Calculated properties

## ordered Sr2.5Ca0.5AlO4F (space group Fmm2)
DFT-r2SCAN results
electron density of states mass: 0.43 m_e
effective density of conduction states at 300 K: 7e+18 per cm³
distance to the next conduction band: 0.91 eV
hole mass: 2.1 m_e
hole density of states mass: 3.5 m_e
effective density of valence states at 300 K: 1.7e+20 per cm³

## barium gadolinium sulfide (BaGd2S3) (space group C2/m)
DFT-PBEsol results
formation energy: -2.18 eV/atom

## MnRh (space group Pm-3m), +2.4% biaxial strain in the (110) plane
SCAN+rVV10 results
volume: 13.9 Å³/atom
measured: unstrained MnRh (Pm-3m): volume = 14.20 Å³/atom (diffraction)

## Ba3SrO4 (space group Cmmm)
DFT-r2SCAN results
rms displacement along one axis at 298 K (Ba): 0.093 Å
rms displacement along one axis at 298 K (Sr): 0.095 Å
rms displacement along one axis at 298 K (O): 0.114 Å

## calcium hafnium oxide (Ca2HfO4) (space group Pbca)
r2SCAN shifted to the HSE06 gap results
onset of direct absorption at 1 per μm: 6.26 eV
theoretical onset above band gap: 0.19 eV
onset of direct absorption at 10 per μm: 6.69 eV
direct absorption at 589 nm: 0.00 per μm
efficiency of an ideal solar cell 0.5 μm thick by direct absorption: 0.0 %

## aluminum molybdate (Al2Mo3O12) (space group P21/c)
HSE06+D3 results
remark: D3 may have made this false
formation energy: -2.26 eV/atom

## YAu3Ga2 (space group C2/m)
DFT-r2SCAN results
resistivity times mean free path along worst axis: 30.0 ×10⁻¹⁶ Ω m²

## h-boron nitride, +1.2% biaxial strain in the (0001) plane
GFN1-xTB (tight binding) results
energy relative to the unstrained cell: 8.632 meV/atom
mean in-plane stress, positive in tension: 12.04 GPa

## barium palladium fluoride (BaPdF4) (space group I4/mcm)
DFT-r2SCAN results
electrons per atom (filled shells, Ba 5p): 5.9
band centre from the valence band top (filled shells, Ba 5p): -10.81 eV
electrons per atom (filled shells, Pd 4d): 8.4
band centre from the valence band top (filled shells, Pd 4d): -1.18 eV
electrons per atom (filled shells, F 2p): 5.7
band centre from the valence band top (filled shells, F 2p): -4.03 eV

## zinc oxide (ZnO) (space group P42/mmc)
CHGNet 0.3.0 (machine-learned potential) results
lowest optical phonon at the zone centre (negative if imaginary): 116.1 cm⁻¹

## intermetallic Hf2MoPd (space group Fm-3m)
DFT-r2SCAN results
formation energy: -0.44 eV/atom

## silver gallium chromium sulfide (AgGaCr4S8) (space group F-43m)
r2SCAN shifted to the HSE06 gap results
direct absorption at 589 nm: 1.3 per μm
efficiency of an ideal solar cell 0.5 μm thick by direct absorption: 21.7 %

## scandium copper silicide (Sc2CuSi) (space group Amm2)
DFT-r2SCAN results
bulk modulus: 95 GPa

## zirconium cobalt nickel silicide (Zr2CoNiSi2) (space group C2/m), -0.75% uniaxial strain along [100]
DFT-r2SCAN results
longest distance from Co to its first shell of neighbours: 2.545 Å
mean transverse strain: 0.167 %

## V6FePt (space group Pm-3)
DFT-r2SCAN results
sizes of spin moments (with spin-orbit coupling, Fe): 2.04 μB

## intermetallic MgHfPd (space group P4/nmm)
DFT-r2SCAN results
bulk modulus: 92 GPa

## rhombohedral perovskite praseodymium aluminate, at 600 K
DFT-r2SCAN results
lattice thermal conductivity within one 100 nm grain (a): 3.8 W/(m K)
lattice thermal conductivity within one 100 nm grain (b): 3.8 W/(m K)
lattice thermal conductivity within one 100 nm grain (c): 5.0 W/(m K)

## intermetallic FeRuIr2 (space group P4/mmm)
DFT-r2SCAN results
remark: metallic, and in good metals electrons carry most of the heat
bulk over shear modulus: 1.62
longitudinal sound speed: 5.69 km/s
transverse sound speed: 3.31 km/s
mean sound speed: 3.68 km/s
Debye temperature: 459 K
minimum lattice thermal conductivity: 1.2 W/(m K)

## Be2PN3 (space group Cmc21), H interstitial, in the growth that favours it most
r2SCAN with HSE06 band edges results
formation energy with Fermi level in mid gap: 2.35 eV

## ZrAs (space group Fm-3m)
DFT-r2SCAN results
magnetic moment: 0.00 μB/atom

## platinum palladium germanide (PtPdGe4) (space group P4/mmm)
DFT-r2SCAN results
lowest optical phonon at the zone centre (negative if imaginary): 55.65 cm⁻¹

## Sr2Pd2FeRuGe4 (space group C222)
DFT-r2SCAN results
remark: doubtful
magnetic moment: 0.27 μB/atom

## P41212 SiO2(100) on a Pnma P2O5(100) substrate
r2SCAN+rVV10 with HSE06 band edges results
valence offset (film less substrate): -2.41 eV
conduction offset (film less substrate): -2.46 eV

## intermetallic AlZrTa (space group Cmme)
DFT-PBEsol results
formation energy: -0.04 eV/atom

## cesium potassium manganese hydride (CsK2MnH6) (space group I4/mmm)
r2SCAN shifted to the HSE06 gap results
refractive index at long wavelengths: 1.79
electronic permittivity: 3.19
refractive index at 589 nm: 1.85
birefringence at long wavelengths: 0.040
birefringence at 589 nm: 0.052
onset of direct absorption at 1 per μm: 3.47 eV

## In3Ga4P3Sb4 (space group R3m)
PET-MAD-S 1.6 (machine-learned potential) results
formation energy: -0.22 eV/atom

## Na2PbI4 (space group Cmmm), +2.4% biaxial strain in the (001) plane, other dimensions held
DFT-PBEsol results
static dielectric constant: 10.3

## cubic yttrium oxide, vacant Y site neighboring a vacant O site
DFT-r2SCAN results
remark: the host may rearrange around v_O–v_Y(+3); the host may rearrange around v_Y(+1)
binding energy (positive if they attract) (v_O(+2) + v_Y(+1) → v_O–v_Y(+3)): 1.12 eV

## Hg2CdTe3 (space group Cc)
r2SCAN+rVV10 results
mean phonon frequency (Hg): 58 cm-1
mean phonon frequency (Cd): 94 cm-1
mean phonon frequency (Te): 109 cm-1

## Ba2GeBiAs (space group P21/m)
r2SCAN+rVV10 results
bulk modulus: 28 GPa

## intermetallic TiCoPtAl (space group P4222)
DFT-r2SCAN results
density: 9.964 g/cm³
mean distance to the nearest neighbour: 2.580 Å
lattice constant a: 6.231 Å
lattice constant c: 5.646 Å
mean distance from the Pt site to its 14 nearest neighbours: 2.790 Å

## amorphous Hf85Si15 oxynitride with 50% N
r2SCAN+rVV10 results
remark: a learned potential made the glass
density: 9.20 g/cm³